Computed values

Crystal, Symmetry, Case, measured, Functional, Result
antifluorite sodium sulfide, "Fm-3m, No. 225", (001) plane strained biaxially by +1%, unstrained Na2S (Fm-3m): volume 23.39 Å³/atom (diffraction), PET-OMAD-S (machine-learned potential), volume per atom 23.3 A^3/atom
rocksalt indium phosphide, -, -, "InP (F-43m): shear modulus 34 GPa, Young's modulus 89 GPa, Poisson's ratio 0.292 (isotropic average of measured elastic constants), longitudinal speed of sound 5.13 km/s, transverse speed of sound 3.08 km/s", GFN1-xTB (tight binding), arithmetic mean of the Voigt and Reuss shear moduli 50.52 GPa; VRH Young's modulus 129.8 GPa; relative energy vs. the wurtzite polymorph -17.91 meV atom⁻¹; Poisson's ratio from the Hill-averaged bulk and shear moduli 0.284; vL (polycrystal) 5.270 km s⁻¹; transverse sound velocity vt of the polycrystalline aggregate 2.894 km s⁻¹